LaLuAl$_2$O$_6$ (Pmc2$_1$, #26) | r²SCAN | theoretical density 7.33 g cm⁻³ | energy relative to competing phases 43 meV/atom | cohesive energy per atom 6.82 eV/atom
ScBiPo3 (C2/m) | r2SCAN+rVV10 | formation energy -0.6 eV/atom
ZnHfTeO$_6$ (P4$_2$nm, #102) | r2SCANh | calculated E$_g$ 4.2 eV
NbP (Cmcm, #63) | RPBE | near-Fermi-level density of states (DOS, window half-width ≈ 0.2 eV) 0.555 states/eV per atom | Fermi velocity averaged over the Fermi surface 4.176 10⁵ m/s
KPt$_2$As$_2$ (P2$_1$/m, #11) | r²SCAN | formation energy -0.5 eV/atom
YScAlN3 (P3m1), +2.4% uniaxial strain along [1-100], other dimensions held | HSE06 | calculated E$_g$ 1.3 eV
Fe6SnBi (P-6m2) | PBEsol | mean atomic volume 14 Å³ per atom
LaSeF (P$\bar{6}$m2, #187), temperature: 300 | Boltzmann equation in PET-MAD, on a structure that the potential relaxed and DFT didn't | wave-like tunneling fraction of κ$_L$ at 300 K from the Boltzmann transport equation with a machine learning potential 1 % | proportion of heat-carrying phonon scattering due to 4-phonon interactions at 300 K (Peierls-Boltzmann equation, machine-learning force field) 13 % | Λ at κ$_{cum}$/κ$_L$ = 0.5 (MLP-based phonon BTE, 300 K) 23.6 nm
Bi(CO$_3$)(OH) (P2$_1$2$_1$2$_1$, #19) | HSE06 | high-frequency dielectric constant 3.49 | wavenumber of the lowest optical phonon at the Γ point 20 cm^-1 | max. Gamma-point phonon frequency (incl. LO/TO splitting) 3697 cm^-1
Zr2TlN (P63/mmc) | r²SCAN | theoretical density 9.40 g cm⁻³ | energy relative to competing phases -27 meV/atom | cohesive energy per atom 5.68 eV/atom | density of states at the Fermi level 0.44 per eV per atom; vs lab value: density 9.6 g/cm³ (M2AX (211 MAX phase), theoretical density from lattice parameters)
ZrTiO$_4$ (I4$_1$/amd, #141) | PBEsol | mean atomic volume 12 Å³ per atom
hcp Sc, at 4.5 GPa | PBE | mean atomic volume 23 Å³ per atom; vs lab value: Sc (P63/mmc) at ambient pressure: volume 24.97 Å³/atom (diffraction)
BaAg$_2$Te$_2$ (Pnma, #62) | r2SCAN+rVV10 | formation energy -0.9 eV/atom
rock-salt PbTe, +1% biaxial strain in the (001) plane | PBEsol0 | calculated E$_g$ 1.6 eV; vs lab value: unstrained PbTe (Fm-3m): band gap 0.29 eV (bulk)
TaSeBr (P$\bar{1}$, #2) | r²SCAN | theoretical density 7.39 g cm⁻³ | energy relative to competing phases 22 meV/atom | cohesive energy per atom 4.89 eV/atom
Mg$_2$Pb (Fm$\bar{3}$m, #225) | LDA | softest optical mode frequency at q = 0 (negative if unstable) 178.6 cm^-1
zinc-blende BP (F-43m), +3.38% shear strain between [110] and [001] | PBEsol on HSE06 bands + SOC | electron mobility averaged over all directions at 300 K 609.9 cm2/V·s | p-type carrier mobility at 300 K (orientational average) 3264 cm2/V·s; vs lab value: unstrained BP (F-43m): electron mobility 120 cm²/(V s) (300 K, drift mobility, purest material); unstrained BP (zincblende, F-43m): hole mobility 500 cm²/(V s) (300 K, heavy holes)
MgAs$_2$O$_4$ (P4$_2$/mbc, #135) | HSE06 | calculated E$_g$ 4.2 eV
AlB$_2$N$_2$P (I$\bar{4}$m2, #119), -1.2% uniaxial strain along [100] | PET-MAD-S 1.6 (machine-learned potential) | lattice thermal conductivity at 300 K, averaged over x, y and z 58.21 W m-1 K-1 | κ$_{lat}$ ⊥ c at 300 K 65.09 W m-1 K-1 | lattice contribution to the c-axis thermal conductivity at 300 K 44.45 W m-1 K-1 | orientation-averaged phonon thermal conductivity at 300 K for isotopically pure material 59.99 W m-1 K-1
TiNbCN (P4/mmm) | r²SCAN | Θ$_D$ (elastic) 828.1 K
NaICl4 (I4/mcm) | r2SCAN+rVV10 | wavenumber of the softest optical phonon 59 cm^-1 | max. Gamma-point phonon frequency (incl. LO/TO splitting) 310 cm^-1 | vibrational frequency of sodium moving in phase with its own copies 115 cm^-1
K$_2$TlAs$_5$S$_9$ (P1, #1) | r2SCAN+rVV10 | mean atomic volume 27 Å³ per atom
RbKCo$_2$O$_4$ (I$\bar{4}$, #82) | r²SCAN | mean atomic volume 15 Å³ per atom
In$_2$Ga$_4$P$_2$Sb$_3$As (P1, #1) | PBEsol | mean atomic volume 26 Å³ per atom